DFT results

r2SCAN meta-GGA run on orthorhombic Hf2Rh5As (space group Pbam) finished: interband ε2 (0.5 eV) = 48, interband ε2 (0.75 eV) = 40, interband ε2 (1 eV) = 27, interband ε2 (1.25 eV) = 31, interband ε2 (1.5 eV) = 31, interband ε2 (2 eV) = 26
rVV10 run on Hf2SnS3Se3 (space group P3m1) finished: shear modulus (Hill average) = 22.44 GPa, Young's modulus (Hill average) = 55.93 GPa, elastic constant C11 = 116.3 GPa, elastic constant C12 = 27.97 GPa, elastic constant C13 = 12.83 GPa
r2SCAN meta-GGA run on PbBi2O6 (space group P42/mnm) finished: interband ε2 (0.5 eV) = 35, interband ε2 (0.75 eV) = 5.3, interband ε2 (1 eV) = 1.8, interband ε2 (1.25 eV) = 2.3, interband ε2 (1.5 eV) = 3.4, interband ε2 (2 eV) = 2.3
r2SCAN meta-GGA run on Ca2Cu5Si3 (space group Ibam) finished: electrons per atom (filled shells, Cu 3d) = 9.7, band centre from the Fermi level (filled shells, Cu 3d) = -3.45 eV, electrons per atom (filled shells, Si 3p) = 3.6, band centre from the Fermi level (filled shells, Si 3p) = -3.04 eV
r2SCAN + spin-orbit coupling run on D022 TaAl3 (remark: The undoped crystal's own electrons and holes change the coefficient by 10 μV/K or more up to 10²¹ per cm³ at 300 K, up to 10²¹ at 600 K and up to 10²¹ at 900 K, and the second set's often at heavier doping and lower temperature too. Those values, of which some even have their sign reversed, hang on the overlap, and on giving electrons and holes the same relaxation time. HSE06 gives these bands no gap) finished: undoped carriers of each sign (300 K) = 3.4e+20 per cm³, undoped carriers of each sign (600 K) = 4.5e+20 per cm³, undoped carriers of each sign (900 K) = 5.7e+20 per cm³
HSE06 hybrid DFT run on trigonal LiAgPdBr6 (space group P-31c) finished: calculated band gap = 1.20 eV
r2SCAN meta-GGA run on hexagonal Ca3Si5 (space group P-62m) finished: density of states within about 0.2 eV of the Fermi level = 0.349 states/eV per atom
HSE06 hybrid DFT run on orthorhombic Te2SO7 (space group Pmn21), O_i finished: transition level above valence band (+1/0) = 1.32 eV, transition level below conduction band (+1/0) = 3.64 eV, transition level above valence band (0/-2) = 2.06 eV, transition level below conduction band (0/-2) = 2.90 eV
r2SCAN meta-GGA run on tetragonal La2RuAg (space group P4/mmm) finished: absorption of a small sphere in water (400 to 700 nm) = 14 μm²/μm³, absorption of a small sphere in water (700 to 1350 nm) = 5.6 μm²/μm³
r2SCAN meta-GGA run on wurtzite-derived Mg2SbN3, (1 0 0) facet finished: surface energy = 1.41 J/m2
r2SCAN+rVV10 run on γ-TiAl finished: density of states within about 0.2 eV of the Fermi level = 0.793 states/eV per atom, mean Fermi velocity = 4.094 10⁵ m/s
DFT (PBEsol) run on tetragonal UAsTe (space group P4/nmm), +1.5% equibiaxial strain in (001) finished: strain normal to the (001) plane = -2.013 %
r2SCAN meta-GGA run on hexagonal LaIr (space group P63/mmc) finished: electrons per atom (filled shells, La 5d) = 2.1, band centre from the Fermi level (filled shells, La 5d) = -2.58 eV, electrons per atom (filled shells, La 4f) = 0.2, band centre from the Fermi level (filled shells, La 4f) = -1.96 eV, electrons per atom (filled shells, Ir 5d) = 8.1, band centre from the Fermi level (filled shells, Ir 5d) = -2.23 eV
r2SCAN+U run on triclinic NaPuGe2Br8 (space group P-1) finished: magnetic moment = 0.42 μB/atom
HSE06 hybrid DFT run on monoclinic SrMgCo2F8 (space group P2/m) finished: calculated least direct gap = 5.19 eV
r2SCAN+rVV10 run on triclinic C15H12AuNO2 (space group P-1) finished: energy above hull = 263 meV/atom, cohesive energy = 5.14 eV/atom, density = 2.29 g/cm³, formation energy with spin-orbit coupling = -0.045 eV/atom
r2SCAN meta-GGA run on orthorhombic TbMoB4 (space group Pbam) finished: highest phonon frequency = 874 cm-1, mean phonon frequency = 470 cm-1, Debye temperature of the mean phonon frequency = 901 K, widest phonon gap = 60 cm-1, zero point energy = 87.3 meV/atom, isochoric specific heat at 298 K = 0.328 J/(g K)
WC run on monoclinic Ga6AlN2As5 (space group Cm) (remark: doubtful: the gap is so narrow that the bands may be crossed or inverted) finished: calculated band gap = 0.10 eV
HSE06 hybrid DFT run on orthorhombic In6AlPAs6 (space group Imm2), S_As (site 3 of 3), 1 of 12 replaced finished: calculated widest gap near the Fermi level = 0.504 eV, calculated gap between filled and empty levels = 0.000 eV
r2SCAN+rVV10 run on monoclinic C9H14Br2N4 (space group P21/m) finished: electrons per atom (filled shells, Br 4p) = 5.7, band centre from the valence band top (filled shells, Br 4p) = -0.38 eV
HSE06 + spin-orbit coupling run on cubic AlF3 (space group Im-3), p-type conduction (remark: The holes are so heavy that they may hop rather than move in bands, which the calculation assumes) finished: Seebeck coefficient at 600 K (doping 1e+18 per cm³) = 878 μV/K, Seebeck coefficient at 600 K (doping 1e+19 per cm³) = 679 μV/K, Seebeck coefficient at 600 K (doping 1e+20 per cm³) = 481 μV/K, Seebeck coefficient at 600 K (doping 1e+21 per cm³) = 282 μV/K
r2SCAN+rVV10 run on monoclinic K2Pd2USe4 (space group C2/m), 300 K (remark: metallic, and in good metals electrons carry most of the heat; the lattice part leaves out scattering by electrons, so may be too high) finished: lattice thermal conductivity within one 100 nm grain (a) = 0.91 W/(m K), lattice thermal conductivity within one 100 nm grain (b) = 1.3 W/(m K), lattice thermal conductivity within one 100 nm grain (c) = 0.59 W/(m K)
HSE06 hybrid DFT run on PaHSe2 (space group R3m) finished: calculated band gap = 1.99 eV
r2SCAN meta-GGA run on tetragonal HfCuSiAs (space group P4/nmm) finished: interband ε2 (3 eV) = 15, interband ε2 (5 eV) = 13
r2SCAN meta-GGA run on tetragonal CeMnAsO (space group P4/nmm) finished: largest spin moment within a sphere = 3.86 μB [expt.: ordered moment 3.32 μB (for Mn, 2 K, neutron powder diffraction)]
r2SCAN meta-GGA run on TiNi3-type ThPd3 (space group P63/mmc) finished: shear modulus = 53.0 GPa, Young's modulus = 142 GPa, Poisson ratio = 0.34, density = 12.4 g/cm³, hydrostatic bulk modulus = 149 GPa, universal anisotropy index = 0.10
r2SCAN meta-GGA run on orthorhombic Zr2CoPd (space group Amm2) finished: magnetic moment = 0.00 μB/atom
r2SCAN meta-GGA run on LiMgPtSn (space group F-43m) finished: shear modulus = 44.8 GPa, Young's modulus = 117 GPa, Poisson ratio = 0.30, density = 8.59 g/cm³, hydrostatic bulk modulus = 98.6 GPa, universal anisotropy index = 2.4
r2SCAN meta-GGA run on hexagonal Ba3ZnRu2O9 (space group P63/mmc) finished: electron density of states mass = 7.4 m_e, effective density of conduction states at 300 K = 5.1e+20 per cm³, distance to the next conduction band of its spin = 0.00 eV, hole mass = 5.9 m_e, hole density of states mass = 9.3 m_e, effective density of valence states at 300 K = 7.1e+20 per cm³
r2SCAN+rVV10 run on CaThBr6 (space group C2/m) finished: energy above hull = 53 meV/atom, cohesive energy = 4.23 eV/atom, density = 4.42 g/cm³, formation energy with spin-orbit coupling = -2.042 eV/atom
r2SCAN+rVV10 run on monoclinic CsTlZnCl4 (space group P21/m) finished: band centre from the valence band top (filled shells, Zn 3d) = -5.31 eV, electrons per atom (filled shells, Cl 3p) = 5.6, band centre from the valence band top (filled shells, Cl 3p) = -1.70 eV
r2SCAN+rVV10 run on tetragonal Tl3PbCl5 (space group P41) finished: energy above hull = 5 meV/atom, cohesive energy = 3.16 eV/atom, density = 6.45 g/cm³, formation energy with spin-orbit coupling = -1.206 eV/atom